First-principles data

Formula  Space group  Theory  R2SCAN gap with the coupling [eV]  measured
BaCaMgF6  #163  r²SCAN+SOC  7.52  -
C12H13BrO3  #4  r²SCAN+SOC  4.29  -
TlCaTeI  #160  r²SCAN+SOC  1.88  -
CaMgSn2Se4  #10  r²SCAN+SOC  0.57  -
Rb3Y2ScO6  #12  r²SCAN+SOC  4.00  -
C12H13N7O3  #2  r²SCAN+SOC  2.52  -
Y2SnI2  P-3m1  r²SCAN+SOC  0.00  -
Rb3BrF2  #71  r²SCAN+SOC  5.08  -
pyrite-type PtO2  -  r²SCAN+SOC  0.00  PtO2 (P-3m1): band gap = 1.8 eV (nanostructure, quoted from Jin et al.)
ZnSe3O9  #9  r²SCAN+SOC  3.63  -
PbY2O4  #227  r²SCAN+SOC  2.89  -
Ba11Ta6S26  P1  r²SCAN+SOC  0.93  -
NaBi3O4I2  #38  r²SCAN+SOC  1.59  -
Ba2ReO5(OH)  #8  r²SCAN+SOC  2.85  -
SnTe  #62  r²SCAN+SOC  0.22  SnTe (Fm-3m): band gap = 0.18 eV
TlAg2RhCl8  #10  r²SCAN+SOC  0.53  -